DFT results

compound  space group  theory  K_0 [GPa]  expt.
thallium antimony disulfide  R3̄  DFT-r2SCAN  20  -
Mo₄Mn₅CrNi₂  C2/m  DFT-r2SCAN  292  -
Ba3Sc2S6  I4/mmm  r2SCAN+rVV10  55  -
BiPoONF₂  Pmm2  DFT-r2SCAN  121  -
rock-salt barium monotelluride  -  r2SCAN+rVV10  32  bulk modulus = 29.4 GPa (high-pressure x-ray diffraction)
Ag₂HgGeS₄  I4̄2m  DFT-PBEsol  66  -
calcium metagermanate  C2/c  DFT-r2SCAN  95  CaGeO3 (orthorhombic perovskite, Pnma): bulk modulus = 194 GPa (single crystal, high-pressure single-crystal X-ray diffraction)
CoCu₄Sn₇  Cmm2  MACE-MPA-0 (machine-learned potential)  61  -
ScAlGe  Cmcm  DFT-r2SCAN  96  -
Y₄ZnSe₃  Pm3̄m  DFT-r2SCAN  76  -
CsMnP4O12  P21  r2SCAN+U  36  -
Ta₂Nb₅Pd₂  P1̄  DFT-r2SCAN  189  -
brownmillerite dicalcium ferrite  -  r2SCAN+U  138  -
HfAgGe₂  P4/nmm  DFT-r2SCAN  120  -
ZrFeSi  P4/nmm  DFT-r2SCAN  147  -
SrCa₂P₂  P3̄m1  DFT-r2SCAN  44  -